How well do first-principles methods describe rock-salt AgCl?

### Highest zone-center phonon (calculated without LO-TO splitting)
| source | value | notes |
|---|---|---|
| DFT (LDA) | 131.5 cm⁻¹ | calculated |
| SCAN | 118.7 cm⁻¹ | calculated |
| revPBE | 72.26 cm⁻¹ | calculated |
| PET-MAD-S 1.6 (machine-learned potential) | 118.1 cm⁻¹ | calculated |
| PBE+D4 | 114.1 cm⁻¹ | calculated |
| PET-OMat-S (machine-learned potential) | 94.88 cm⁻¹ | calculated |
| r²SCAN+D3(BJ) | 128.6 cm⁻¹ | calculated |
| PBE+D3(BJ) | 116.7 cm⁻¹ | calculated |
| DFT-r2SCAN | 115.5 cm⁻¹ | calculated |
| PET-OMAD-S (machine-learned potential) | 117.1 cm⁻¹ | calculated |
| PBE+rVV10L | 108.9 cm⁻¹ | calculated |
| rSCAN | 116.4 cm⁻¹ | calculated |
| DFT-PBEsol | 117.2 cm⁻¹ | calculated |
| DFT-PBE | 92.72 cm⁻¹ | calculated |
| expt. | 119 cm⁻¹ | 25 K, far-infrared reflection |
| expt. | 105 cm⁻¹ | 290 K, far-infrared reflection |

### Entropy at 300 K
| source | value | notes |
|---|---|---|
| DFT (LDA) | 90.6 J/(K mol AgCl) | calculated |
| DFT-r2SCAN | 95.5 J/(K mol AgCl) | calculated |
| DFT-PBEsol | 95.14 J/(K mol AgCl) | calculated |
| expt. | 96.2 J/(mol K) | standard entropy, chlorargyrite, 298.15 K |
| expt. | 22.97 cal/(mol K) | standard entropy, 298 K, low-temperature calorimetry |
| expt. | 96.25 J/(mol K) | standard entropy, chlorargyrite, 298 K |

### Bulk modulus
| source | value | notes |
|---|---|---|
| DFT (LDA) | 69.69 GPa | calculated |
| DFT-HSE06 | 41.6 GPa | calculated |
| vdW-DF2 | 38 GPa | calculated |
| PBE+D3 | 50.2 GPa | calculated |
| r²SCANh | 49.6 GPa | calculated |
| r²SCAN+D4 | 53.3 GPa | calculated |
| r²SCAN, Reuss's bound at 300 K | 44.7 GPa | calculated |
| GFN1-xTB (tight binding) | 63.23 GPa | calculated |
| DFT-r2SCAN | 50.86 GPa | calculated |
| AM05 | 50.1 GPa | calculated |
| DFT-PBEsol | 57.09 GPa | calculated |
| optB88-vdW | 48.9 GPa | calculated |
| DFT-PBE | 42.25 GPa | calculated |
| PBE0 | 42.7 GPa | calculated |
| expt. | 44.1 GPa | 298 K, adiabatic |
| expt. | 44 GPa | - |
| expt. | 44.5 GPa | single crystal, 260 K, from single-crystal elastic constants |

### Volume
| source | value | notes |
|---|---|---|
| r²SCANh | 21.4 Å³/atom | calculated |
| PET-OMat-S+D3(BJ) (machine-learned potential) | 20.84 Å³/atom | calculated |
| PET-OMATPES (a learned potential that was trained on r²SCAN), at its own relaxed structure and not DFT's | 21.33 Å³/atom | calculated |
| DFT-PBEsol | 20.18 Å³/atom | calculated |
| AFQMC | 21.2 Å³/atom | calculated |
| DFT (LDA) | 19.23 Å³/atom | calculated |
| optB86b-vdW | 21.03 Å³/atom | calculated |
| SevenNet-l3i5 (machine-learned potential) | 22.25 Å³/atom | calculated |
| DFT-HSE06 | 22.02 Å³/atom | calculated |
| PET-MAD-S 1.6+D3(BJ) (machine-learned potential) | 20.9 Å³/atom | calculated |
| PBE+SOC | 22.44 Å³/atom | calculated |
| DFT-PBE | 22.02 Å³/atom | calculated |
| PBE0 | 21.96 Å³/atom | calculated |
| revPBE | 23.41 Å³/atom | calculated |
| expt. | 21.33 Å³/atom | diffraction |

### Grüneisen parameter at 300 K
| source | value | notes |
|---|---|---|
| DFT (LDA) | 2.061 | calculated |
| DFT-r2SCAN | 2.158 | calculated |
| DFT-PBEsol | 2.32 | calculated |
| expt. | 2.12 | derived from expansion, compressibility and heat capacity |